Calculated properties

When tetragonal Zr$_{4}$CoZn$_{3}$ (P4/mmm, tetragonal) is calculated with DFT (r2SCAN), the magnetic moment per atom is 0.0 Bohr magnetons per atom.
When Sc2NiRh5B2 (P4/mbm) is calculated with DFT (r2SCAN), the Fermi-level density of states is 0.47 per eV per atom.
We ran DFT (r2SCAN) on rhombohedral Cs$_{2}$Zr(IO$_{3}$)$_{6}$ (R$\bar{3}$, rhombohedral) and found that its mean Bader atomic volume of cesium is 33.6 Å³, its mean Bader atomic volume of zirconium is 10.1 Å³, its mean Bader atomic volume of iodine is 17.7 Å³ and its mean Bader atomic volume of oxygen is 16.5 Å³.
When an Al self-interstitial (Al$_{i}$) in orthorhombic GaAlN$_{2}$ (Pmc2$_{1}$, orthorhombic) (in the growth regime where the defect forms most readily) is calculated with r2SCAN with HSE06 band edges (remark: further charges may be stable), the formation energy with the Fermi level at midgap is 6.50 eV.
We ran SCAN+rVV10 on hexagonal CaPdO$_{3}$ (P6$_{3}$22, hexagonal) and found that its formation enthalpy is -1.8 eV/atom.
When orthorhombic LiPdCrO$_{4}$ (Imma, orthorhombic) is calculated with r2SCAN+DMFT at 600 K with no U on the anions, the DMFT optical spectral weight below 0.5 eV relative to band theory is 80 %, the DMFT-calculated visible light transmission (VLT) through a 10 nm metal layer is 61 %, the DMFT solar absorptance of a flat metal surface is 75 %, the α$_{DMFT}$(λ = 633 nm) is 19.2 per μm, the DMFT reflectance at 633 nm is 26 % and the PM-state gap in the DMFT optical-response calculation is 0.0 eV.
When HfZrPt6 (P63/mmc) is calculated with DFT (r2SCAN), the absorption cross section per particle volume (C$_{abs}$/V) for a small sphere immersed in water, 400 to 700 nm is 7.2 μm²/μm³ and the absorption cross section per particle volume (C$_{abs}$/V) for a small sphere immersed in water, 700 to 1350 nm is 2.3 μm²/μm³.
We ran r2SCAN+rVV10 on monoclinic CuIn$_{5}$Se$_{8}$ (C2, monoclinic) and found that its theoretical smallest valence-to-conduction band separation at the same k-point is 0.39 eV. Experiment gives CuIn5Se8 (P-42m) a band gap of 1.32 eV (film).
When trigonal Sn$_{2}$As$_{2}$Te$_{5}$ (P$\bar{3}$m1, trigonal) is calculated with rev-vdW-DF2, the cell volume per atom is 30 Å3/atom.
When monoclinic CaUSi$_{2}$O$_{7}$ (C2, monoclinic) is calculated with r2SCAN+U, the m$_{h}$* (4° from c) is 22 m₀.
When triclinic CsMnS$_{3}$ (P$\bar{1}$, triclinic) is calculated with r2SCAN+rVV10, the averaged Cs self-IFC is 30 N/m, the averaged Mn self-IFC is 205 N/m and the averaged S self-IFC is 110 N/m.
When Sr2Al6O11 (Pnnm) is calculated with DFT (r2SCAN), the electron Fröhlich coupling constant is 2.79, the polaron binding energy for electrons is 165 meV, the polaron mass for electrons is 0.78 m₀ and the average LO phonon energy is 57 meV.
When the (10$\bar{1}$0) surface of hexagonal CaCuAs (P$\bar{6}$2m, hexagonal) (17.5 Å slab) is calculated with DFT (PBEsol) (remark: doubtful), the E$_{vac}$ − E$_{F}$ is 2.4 eV.
When rhombohedral LiSr$_{3}$RuO$_{6}$ (R$\bar{3}$c, rhombohedral) is calculated with r2SCAN + spin-orbit coupling, the O orbital moment for magnetization along the c axis is 0.003 Bohr magnetons and the orbital moment μ$_{L}$ of O for spins parallel to the a axis is 0.003 Bohr magnetons.
We ran rVV10 on rhombohedral As$_{2}$Sb$_{2}$Te$_{3}$ (R$\bar{3}$m, rhombohedral) and found that its formation enthalpy is 0.0 eV/atom.
When D019 Fe$_{3}$Ge (P6$_{3}$/mmc, hexagonal) is calculated with DFT (r2SCAN), the per-atom electron population of the occupied Fe(3d) states is 6.8, the barycentre of the filled part of the Fe 3d band referenced to the Fermi energy is -2.72 eV, the per-atom electron population of the occupied Ge(4s) states is 1.5, the barycentre of the filled part of the Ge 4s band referenced to the Fermi energy is -9.85 eV, the per-atom electron population of the occupied Ge(4p) states is 3.4 and the barycentre of the filled part of the Ge 4p band referenced to the Fermi energy is -4.45 eV.
When tetragonal HfIr (P4/mmm, tetragonal) (in the NbIr lattice) is calculated with PBEsol+SOC, the D(E) averaged from about 0.2 eV below to about 0.2 eV above E$_{F}$ is 0.807 states/eV per atom and the Fermi velocity averaged over the Fermi surface is 6.005 10⁵ m/s.
When orthorhombic In$_{4}$GaAsSb$_{4}$ (Imm2, orthorhombic) (pressurized to 3 GPa) is calculated with PET-OMat-S (machine-learned potential), the cell volume per atom is 32 Å3/atom.
When LiCa2CuO4 (P4/mmm) is calculated with SevenNet-l3i5 (machine-learned potential), the cell volume per atom is 12 Å3/atom.
When cubic La$_{3}$Cu$_{3}$Sb$_{4}$ (I$\bar{4}$3d, cubic) is calculated with r2SCAN+rVV10, the cell volume per atom is 24 Å3/atom.
When rhombohedral Cd$_{3}$Be$_{2}$S$_{4}$Te (R3m, rhombohedral) is calculated with DFT (r2SCAN), the formation enthalpy is -0.8 eV/atom.
We ran r2SCAN+rVV10 on monoclinic C$_{12}$H$_{8}$Br$_{2}$S (Pc, monoclinic) and found that its convex hull distance ΔE$_{hull}$ is 215 meV per atom, its crystal binding energy relative to isolated atoms is 5.02 eV/atom and its calculated density is 2.06 g/cm³.
We ran DFT (PBEsol) on a Ni-on-Fe substitution (NiFe) in tetragonal FeAuZn (P4/nmm, tetragonal) (site fraction 1/8) and found that its D(E) averaged from about 0.4 eV below to about 0.4 eV above E$_{F}$ is 0.564 states/eV per atom, its spin polarization around the Fermi energy is -13.81 %, its M$_{tot}$ per cell is 14.89 Bohr magnetons and its maximum atom-resolved spin moment is 2.223 Bohr magnetons.
We ran r2SCAN + spin-orbit coupling on holes in beta-GaSe and found that its Seebeck coefficient α for a doping density of 1e+18/cm³ at 600 K is 527 μV/K, its Seebeck coefficient α for a doping density of 1e+19/cm³ at 600 K is 330 μV/K and its Seebeck coefficient α for a doping density of 1e+20/cm³ at 600 K is 151 μV/K.
We ran hybrid DFT (HSE06) on tetragonal ScZnIn$_{2}$ (P4/mmm, tetragonal) (remark: without LO-TO splitting) and found that its top zone-centre optical mode is 231 1/cm.
We ran r2SCAN + spin-orbit coupling on Ba2Ti3Ta4O18 (P21/c) and found that its SOC-induced valence-band spin splitting is 0.00 meV, its coefficient α of the SOC-induced valence-band spin splitting is 0.00 eV Å, its spin splitting of the conduction band is 0.00 meV and its CB spin-splitting coefficient α is 0.00 eV Å.
We ran Boltzmann equation in r2SCAN on beta-Li2TiO3 (C2/c) and found that its anisotropy factor κ$_{lat}$(max)/κ$_{lat}$(min) at T = 300 K from the BTE with the r2SCAN meta-GGA is 1.50, its 300 K lattice thermal conductivity (LTC) in the lowest-κ direction from r2SCAN Boltzmann transport calculations is 2.35 W/m·K, its average phonon linewidth-to-frequency ratio at 300 K from the Boltzmann transport equation with r2SCAN is 7.17 % and its avg. lattice thermal conductivity (LTC) at 300 K with the r2SCAN meta-GGA is 3.01 W/m·K. Measurements on it find a thermal conductivity of 3 W/(m K) (polycrystal, 300 K, laser flash diffusivity and heat capacity).
We ran r2SCAN+rVV10 and r2SCAN on CdGa4Sb4Se (R3m) and found that its electron Fröhlich coupling constant is 0.044, its polaron binding energy for electrons is 1.1 meV, its polaron mass for electrons is 0.038 m₀, its Fröhlich α (holes) is 0.130, its stabilisation energy of the hole polaron is 3.3 meV and its average LO phonon energy is 25 meV.
When RuNiBa2O6 (#166) is calculated with r2SCAN+U (remark: In frozen waves, with the same functional and other k-points, the mode nearest to the one at 205 cm⁻¹ lies at 217, so that frequency is doubtful; In frozen waves, with the same functional and other k-points, the mode nearest to the one at 485 cm⁻¹ lies at 509, so that frequency is doubtful), the dν/dP of the highest-wavenumber mode is 4.9 cm-1/GPa, the −d ln ω$_{max}$/d ln V is 0.85, the min. Grüneisen γ (modes ≥ 50 cm-1) is 0.32 and the B$_{0}$ is 119 GPa.
When Zn3Se2Te (C222) is calculated with PET-OMat-S+D3(BJ) (machine-learned potential), the frequency of the lowest Γ-point optical mode (negative values denote imaginary frequencies) is 49.27 1/cm, the average lattice thermal conductivity at 300 K is 4.164 W/m·K and the average κ$_{L}$ at 300 K (isotopically pure) is 4.226 W/m·K.
We ran r2SCAN with HSE06's shift on amorphous Sb5Se90Te5 (remark: a learned potential made the glass) and found that its index of refraction at 1550 nm is 2.922.
We ran DFT (r2SCAN) on orthorhombic AmCm$_{3}$V$_{4}$O$_{16}$ (C222, orthorhombic) and found that its formation enthalpy is -3.1 eV/atom.